Q: What does r2SCAN give for FeCo5Ti6 (Immm)?
A: The magnetization M is 0.38 μB per atom.

Q: What does r2SCAN give for GaAuTi (F-43m)?
A: The effective mass of electrons is 0.81 m_e.

Task: estimate the PBEsol+DMFT at 600 K with a fixed double counting, paramagnetic result for Al2Fe3Si3 (P-1).
Answer: PM-state E_gap (DMFT) 0.2 eV, largest instantaneous local magnetic moment along one axis from DMFT 1.62 μB and largest long-time local moment (z component, paramagnetic DMFT) 0.09 μB
In the lab, it shows a band gap of 0.18 eV (polycrystal, Arrhenius plot of resistivity).

Task: estimate the r2SCAN+rVV10 shifted to the HSE06 gap result for PuLiCs2Br6 (P-3m1).
Answer: index of refraction at 589 nm for light polarized perpendicular to the c-axis 1.73 and n (E ∥ c, λ = 589 nm) 1.76

Q: What does r2SCAN give for PtPdAgF6 (P42nm)?
A: The site-resolved magnetic moment (Pd) is 0.92 μB and the site-resolved magnetic moment (Pt) is -0.11 μB.

Task: estimate the r2SCAN with spin–orbit coupling result for Zn8Co3Sc3 (Immm).
Answer: spin part of the magnetisation 0.24 T

Q: What does r2SCAN+rVV10 give for PrOCl(001) [P4/nmm]/Ge(100) [Fd-3m]?
A: The work of separation W_sep is 0.379 J/m2, the minimum distance across the interface d_min is 3.50 Å and the dipole-induced potential shift at the interface is 0.924 eV.

Task: estimate the r2SCAN+rVV10 result for C8H32N4O16P4 (P-1).
Answer: conduction-band density-of-states effective mass 0.82 m_e, N_c at 300 K 1.9e+19 cm⁻³, energy separation to the next conduction band 0.90 eV, m_h* 15 m_e, m_h* (DOS) 12 m_e and valence-band effective DOS at 300 K 9.9e+20 cm⁻³

Task: estimate the WC result for SnGe (P-3m1).
Answer: DOS near E_F (about ±0.2 eV) 0.240 states/eV per atom and average band velocity magnitude at E_F 4.484 10⁵ m/s

Q: What does r2SCAN give for ScZrAg (Cmcm)?
A: The 44 component of the elastic stiffness tensor in Voigt notation is 15.5 GPa, the 55 component of the elastic stiffness tensor in Voigt notation is 31.6 GPa and the 66 component of the elastic stiffness tensor in Voigt notation is 43.5 GPa.

Q: What does r2SCAN give for SnRuCoSc (F-43m)?
A: The K_0 is 143 GPa.

Task: estimate the r2SCAN+rVV10 shifted to the HSE06 gap result for UCe2Rb3S6 (C2/m).
Answer: calculated absorption threshold measured from the band-gap energy 0.00 eV, E_onset (direct absorption, α = 10/μm) 1.39 eV, coefficient of direct absorption for 589 nm light 7.1 per μm and theoretical maximum power conversion efficiency of a 0.5 μm thick solar cell from direct absorption 32.3 %

Task: estimate the HSE06 with spin–orbit coupling result for n-type carriers in Bi2Pd3S2 (C2/m).
Answer: thermoelectric power (TEP) at 900 K with doping of 1e+18 per cubic centimetre -12 μV K⁻¹, thermoelectric power (TEP) at 900 K with doping of 1e+19 per cubic centimetre -12 μV K⁻¹, thermoelectric power (TEP) at 900 K with doping of 1e+20 per cubic centimetre -12 μV K⁻¹ and thermoelectric power (TEP) at 900 K with doping of 1e+21 per cubic centimetre -7 μV K⁻¹

Task: estimate the HSE12s result for W3S2Se2Te2 (P3m1) (remark: doubtful: the gap is so narrow that the bands may be crossed or inverted).
Answer: calculated electronic band gap 0.10 eV

Task: estimate the r2SCAN result for a disordered solid solution of Cu2Cd0.75Zn0.25GeSe4 (I-42m).
Answer: enthalpy of mixing 1.2 meV/atom, interaction parameter Ω 0.050 eV per shared site, mass density 5.62 g/cm3 and volume expansion relative to Vegard's rule 0.0 %

Q: What does r2SCAN give for BaAsO3 (P1)?
A: The 45 component of the elastic stiffness tensor in Voigt notation is -6.1 GPa, the 46 component of the elastic stiffness tensor in Voigt notation is 2.4 GPa and the 56 component of the elastic stiffness tensor in Voigt notation is 1.4 GPa.

Task: estimate the r2SCAN result for HgK4P2 (R-3m) (+0.5% biaxial strain in the (11-20) plane) (remark: doubtful).
Answer: directional harmonic mean hole mass ⟨1/m_h*⟩⁻¹ 2.432 m_e

Task: estimate the r2SCAN result for Cu2Mg2Sr (C2/m).
Answer: principal EFG component V_zz at the Sr site -4.87 ×10²¹ V/m², electric field gradient asymmetry η at the strontium nucleus 0.85, absolute value of eQV_zz/h at the strontium nucleus 35.9 MHz, maximum strontium nuclear quadrupole resonance (NQR) frequency 5.63 MHz, principal EFG component V_zz at the Mg site -1.22 ×10²¹ V/m² and electric field gradient asymmetry η at the magnesium nucleus 0.06

Task: estimate the WC result for Li4Zn3 (R-3m) (started as C2/m).
Answer: volume per atom 13.8 Å^3/atom

Q: What does r2SCAN+rVV10 give for Ho2SrTe4 (P2/m)?
A: The formation energy is -1.75 eV per atom.

Task: estimate the HSE06 with spin–orbit coupling result for holes in the valence band of MgSr2BaSi2O8 (P-3m1).
Answer: thermoelectric power (TEP) at 900 K with doping of 1e+18 per cubic centimetre 855 μV K⁻¹, thermoelectric power (TEP) at 900 K with doping of 1e+19 per cubic centimetre 657 μV K⁻¹, thermoelectric power (TEP) at 900 K with doping of 1e+20 per cubic centimetre 459 μV K⁻¹ and thermoelectric power (TEP) at 900 K with doping of 1e+21 per cubic centimetre 261 μV K⁻¹

Q: What does PBEsol give for AlGa3O4 (C2)?
A: The arithmetic mean of the Voigt and Reuss shear moduli is 52.31 GPa, the isotropic Young's modulus in the Voigt–Reuss–Hill (VRH) scheme is 133.6 GPa, the max. Γ phonon freq. (computed cell) is 670.0 1/cm, the ΔE_mix vs. Immm GaO and Immm AlO is -25.17 meV/atom, the isotropic Poisson ratio (VRH) is 0.277 and the longitudinal wave speed c_L in a polycrystal is 6.011 km s⁻¹.

Task: estimate the r2SCAN+U result for Sn2FeBa3O9 (P-3m1).
Answer: K_0 149 GPa

Task: estimate the HSE06 result for K3TlSe2O8 (P-3m1).
Answer: calculated smallest direct band-gap energy E_g,dir 5.13 eV, calculated E_g^SOC 4.66 eV and calculated direct gap E_g,dir with spin-orbit coupling included 4.98 eV